Crystal	Symmetry	Case	Functional	Remark	Result	measured
HP-bismuth trioxide	-	-	r2SCAN+rVV10	-	formation energy -1.32 eV/atom	Bi2O3 (P21/c): formation enthalpy -1.196 eV/atom (298 K)
CoPdSc4	C2/c	-	DFT-r2SCAN	-	states at the Fermi level 0.78 per eV per atom	-
Br4CrFr2	I4/mmm	-	r2SCAN+U+rVV10	-	plasma frequency 1.43 eV; rms Fermi velocity 5.37 ×10⁵ m/s; resistivity times mean free path 132 ×10⁻¹⁶ Ω m²; lowest plasma frequency 0.14 eV; highest plasma frequency 1.75 eV; resistivity times mean free path along best axis 88.7 ×10⁻¹⁶ Ω m²	-
Ba2CoLa2O12Te2	R-3	T/K = 600	r2SCAN+U	-	lattice thermal conductivity 1.5 W/(m K); isotopically pure lattice thermal conductivity 1.5 W/(m K); lattice thermal conductivity in 100 nm grains 1.3 W/(m K); lattice thermal diffusivity 0.52 mm²/s; isochoric heat capacity 2.81 MJ/(m³ K); heat capacity weighted anharmonic linewidth percent of frequency 5.9	-
MgTe(10-10)/cubic C(111) junction	-	-	r2SCAN+rVV10	-	shortest distance across 2.13 Å	-
Co2NiTa	P4/mmm	-	PET-OMat-S (machine-learned potential)	-	lowest optical phonon at the zone centre (negative if imaginary) 152.5 cm⁻¹	-
AgBiPbSe3	P2_1/m	-	r2SCAN+rVV10	-	mean Bader charge (Ag) 0.21 e; mean Bader charge (Pb) 0.99 e; mean Bader charge (Bi) 1.14 e; mean Bader charge (Se) -0.78 e	-
osmium ditelluride (OsTe2)	Pnnm	point defect Va_Te	r2SCAN with HSE06 band edges	further charges may be stable	unpaired electrons (charge 0) 2; unpaired electrons (charge -1) 1	-
MoAl5	R-3c	-	DFT-r2SCAN	-	states at the Fermi level 0.23 per eV per atom	-
AlP	Ima2	-	DFT-r2SCAN	-	calculated least direct gap 2.37 eV	AlP (phase not stated): smallest direct gap 3.62 eV (77 K)
Hg2Na	P6/mmm	-	DFT-r2SCAN	-	volume 24.3 Å³/atom	volume 23.58 Å³/atom (diffraction)
Cl6MoRb	C2/c	-	r2SCAN+U+rVV10 shifted to the HSE06 gap	-	refractive index at long wavelengths 2.25; electronic permittivity 5.05; refractive index at 589 nm 2.78; birefringence at long wavelengths 0.108; birefringence at 589 nm 0.387; onset of direct absorption at 1 per μm 1.46 eV	-
Ag8F6Te	R-3	-	DFT-PBEsol	-	lowest optical phonon at the zone centre (negative if imaginary) -32.44 cm⁻¹	-
AlGa3La	I4mm	-	DFT-r2SCAN	metallic, and in good metals electrons carry most of the heat	electronic thermal conductivity by Wiedemann Franz at 300 K 27 W/(m K); bulk over shear modulus 3.11; longitudinal sound speed 4.14 km/s; transverse sound speed 1.96 km/s; mean sound speed 2.21 km/s; Debye temperature 239 K; minimum lattice thermal conductivity 0.59 W/(m K)	-
Co2Cu3Pd2	Imm2	+1% uniaxial deformation along [100]	EAM (force field)	-	energy relative to the unstrained cell 0.409 meV/atom; uniaxial stress, positive in tension 1.014 GPa	-
Al4O9V2	P-3c1	-	r2SCAN+U and HSE06	-	strongest infrared line 534 cm-1; strongest infrared line's intensity 3844 km/mol; total infrared intensity 14412 km/mol; highest polar longitudinal frequency 847 cm-1	-
GaMg6Zn	I4/mmm	-	DFT-r2SCAN	-	states at the Fermi level per eV per atom of its element (Zn 3d) 0.007; states at the Fermi level per eV per atom of its element (Ga 4s) 0.057; states at the Fermi level per eV per atom of its element (Ga 4p) 0.51	-
Ag2BaCaZn2	P-3m1	-	DFT-r2SCAN	-	width of hyperbolic range 0.00 eV; mean interband ε2 from 800 to 2500 nm 31	-
ZrTa2S6	C2/m	-	r2SCAN+rVV10	-	plasma frequency along a 3.98 eV; plasma frequency along b 4.78 eV; plasma frequency along c 1.22 eV; highest plasma frequency of any direction 4.78 eV	-
BrF4I3Rb4	Amm2	+1.5% uniaxial deformation along [001]	DFT-PBEsol	without LO-TO splitting	highest zone-center phonon 263 cm-1	-
CaGe2RhRu	I-4m2	-	DFT-r2SCAN	-	plasma frequency 3.87 eV; rms Fermi velocity 4.70 ×10⁵ m/s; resistivity times mean free path 16.3 ×10⁻¹⁶ Ω m²; lowest plasma frequency 3.50 eV; highest plasma frequency 4.53 eV; resistivity times mean free path along best axis 11.9 ×10⁻¹⁶ Ω m²	-
C3H3CsN2O3S	P2_1/c	-	r2SCAN+rVV10	-	gap slope with pressure -3.6 meV/GPa; calculated gap slope with log volume 0.07 eV; calculated least direct gap slope with log volume 0.21 eV; hydrostatic bulk modulus 19.0 GPa	-
Al4AsSb3	P-4m2	-	DFT (LDA)	-	electron effective mass 0.18 m_e	-
ilmenite-type O3SnTi	-	-	r2SCANh	-	calculated band gap 2.12 eV	band gap 1.82 eV (powder, diffuse reflectance)